First-principles data

FrRbMnF6 in F-43m was studied in r²SCAN, where its volume per atom equals 19.4 Å^3/atom.
Co2FeGe4 in C2/m was studied in r²SCAN, where its volume per atom equals 14.5 Å^3/atom.
Al4CRbScSe5Te in Cm was studied in r²SCAN+rVV10, where its volume per atom equals 23.7 Å^3/atom.
AgLiSc2Te4 in Ima2 was studied in r²SCAN, where its volume per atom equals 26.9 Å^3/atom.
Cu6MgZn6 in Immm was studied in r²SCAN, where its volume per atom equals 13.5 Å^3/atom.
Within r²SCAN+D3(BJ)-ATM, InTiZn in P63/mmc is found to have a volume per atom of 17.3 Å^3/atom.
Pt3In2 in P63/mmc (-3% uniaxial strain along [1-100]) was studied in PET-OMat-S (machine-learned potential), where its volume per atom equals 19.3 Å^3/atom.
Cd2Nb2O7 (cadmium pyroniobate) in Fd-3m was studied in PBEsol, where its volume per atom equals 12.6 Å^3/atom. Experiment gives it a volume of 12.67 Å³/atom (diffraction).
Within r²SCAN, KP2S7V in C2 is found to have a volume per atom of 24.3 Å^3/atom. When KP2S7V (C2) is measured, the volume is 23.32 Å³/atom (diffraction).
Fe2Ge3La2Si in Cm was studied in PBEsol, where its volume per atom equals 18.4 Å^3/atom.
Within r²SCAN+rVV10, 2H-NbSe2 in P63/mmc is found to have a volume per atom of 22.4 Å^3/atom. Experimentally, it has a volume of 21.44 Å³/atom (diffraction).
Within N12, Cu4PdSr in P-6m2 (+1.5% (0001) biaxial strain) is found to have a volume per atom of 16.5 Å^3/atom.
Within r²SCAN, ClF3H2Na2 in Pm (+3% (001) biaxial strain) is found to have a volume per atom of 14.5 Å^3/atom.
A random alloy of In0.889Al0.111Sb in F-43m was studied in r²SCAN+rVV10, where its volume per atom equals 34.0 Å^3/atom.
Ag3BiF8 in P2 was studied in r²SCAN, where its volume per atom equals 18.6 Å^3/atom.
AlAsPSc in R3m (+0.5% (11-20) biaxial strain) was studied in PET-MAD-S 1.6 (machine-learned potential), where its volume per atom equals 24.6 Å^3/atom.
alpha-gold monoselenide was studied in optB86b-vdW, where its volume per atom equals 23.6 Å^3/atom. Measurements on it find a volume of 23.11 Å³/atom (diffraction).
Pb7Sn3 in C2/m was studied in r²SCAN, where its volume per atom equals 30.1 Å^3/atom.
Within r²SCAN, CaMg2Ti2O7 in Imm2 is found to have a volume per atom of 11.0 Å^3/atom.
Pd4Zn2Zr3 in C2/m was studied in r²SCAN, where its volume per atom equals 17.4 Å^3/atom.
Ag2Ba2Te3 in R-3m was studied in r²SCAN, where its volume per atom equals 34.9 Å^3/atom.
Within MACE-MPA-0+D3(BJ) (machine-learned potential), C2Cl6Zn in P21/c (pressure: 2 GPa) is found to have a volume per atom of 22.3 Å^3/atom.
Hf2ScN in P63/mmc was studied in PET-OMat-S (machine-learned potential), where its volume per atom equals 17.8 Å^3/atom.
Se2SnSr in Cm was studied in r²SCAN+rVV10, where its volume per atom equals 29.4 Å^3/atom.
As4Ga4HgTe in R3m was studied in PBEsol, where its volume per atom equals 24.7 Å^3/atom.
TaW3Se8 in Imm2 was studied in rev-vdW-DF2, where its volume per atom equals 20.9 Å^3/atom.
BaPd2SnP in P4/nmm was studied in r²SCAN, where its volume per atom equals 21.5 Å^3/atom.
IrSi2Y in Cmcm was studied in r²SCAN, where its volume per atom equals 17.9 Å^3/atom.
Within PET-OMat-S+D3(BJ) (machine-learned potential), AcAs4K2LaLi4 in C2/m (-0.5% (001) biaxial strain) is found to have a volume per atom of 23.4 Å^3/atom.
Within r²SCAN+rVV10, δ-NbNi3 (ε_[100] = -1%, uniaxial) is found to have a volume per atom of 11.9 Å^3/atom. As measured, unstrained NbNi3 (Pmmn) has a volume of 12.44 Å³/atom (diffraction).
Mg3SbN in Pm-3m was studied in r²SCAN+rVV10, where its volume per atom equals 16.2 Å^3/atom.
PbPdTi in F-43m was studied in r²SCAN, where its volume per atom equals 20.5 Å^3/atom.